Crystal & Symmetry & Case & Functional & Remark & Result & experimental value \\
\hline
CoSb$_{2}$O$_{6}$ & P-31m, trigonal & - & r2SCAN+U & - & rms displacement along one axis at 298 K (Co) 0.076 Å; rms displacement along one axis at 298 K (Sb) 0.059 Å; rms displacement along one axis at 298 K (O) 0.074 Å & - \\
Hg$_{3}$BeSe$_{4}$ & I-42m, tetragonal & - & r2SCAN + SOC & The undoped crystal's own electrons and holes change the coefficient by 10 μV/K or more up to 10¹⁹ per cm³ at 600 K and up to 10¹⁹ at 900 K, and the second set's often at heavier doping and lower temperature too. Those values, of which some even have their sign reversed, hang on the gap, and on giving electrons and holes the same relaxation time. r2SCAN usually makes a gap too narrow. HSE06 gives these bands a gap of 0.71 eV & undoped Seebeck coefficient (a, 300 K) -358 μV/K; undoped Seebeck coefficient (a, 600 K) -189 μV/K; undoped Seebeck coefficient (a, 900 K) -136 μV/K; undoped Seebeck coefficient (c, 300 K) -345 μV/K; undoped Seebeck coefficient (c, 600 K) -171 μV/K; undoped Seebeck coefficient (c, 900 K) -117 μV/K & - \\
Zr$_{2}$Ni$_{7}$ & C2/m, monoclinic & - & r2SCAN & - & field gradient Vzz (Zr) 4.72 ×10²¹ V/m²; field gradient's asymmetry (Zr) 0.08; quadrupole coupling size (Zr) 20.1 MHz; highest NQR line (Zr) 6.02 MHz & - \\
SC16 GaAs & - & +2% strain applied along the [001] axis & PBEsol & without LO-TO splitting & highest zone-center phonon frequency 245 cm⁻¹ & unstrained GaAs (F-43m): highest zone-centre phonon = 267.5 cm⁻¹ (zone-centre TO phonon) \\
TiV$_{4}$Mo$_{3}$ & P4/mmm, tetragonal & - & r2SCAN & - & volume 15 Å³ per atom & - \\
RbPuV$_{2}$O$_{8}$ & C2/m, monoclinic & - & r2SCAN shifted to the HSE06 gap & - & refractive index at long wavelengths 1.94; electronic permittivity 3.75; refractive index at 589 nm 2.02; birefringence at long wavelengths 0.037; birefringence at 589 nm 0.019; onset of direct absorption at 1 per μm 2.83 eV & - \\
La$_{3}$MoO$_{7}$ & P2$_{1}$2$_{1}$2$_{1}$, orthorhombic & - & r2SCAN+U & - & electron density of states mass 7.7 m_e; effective density of conduction states at 300 K 5.4e+20 per cm³; distance to the next conduction band of its spin 0.00 eV; hole mass 6.1 m_e; hole density of states mass 8.2 m_e; effective density of valence states at 300 K 5.8e+20 per cm³ & - \\
Ni$_{3}$Ta$_{7}$O$_{20}$ & P-1, triclinic & (001) surface & r2SCAN & - & surface energy 1.2 J/m² & - \\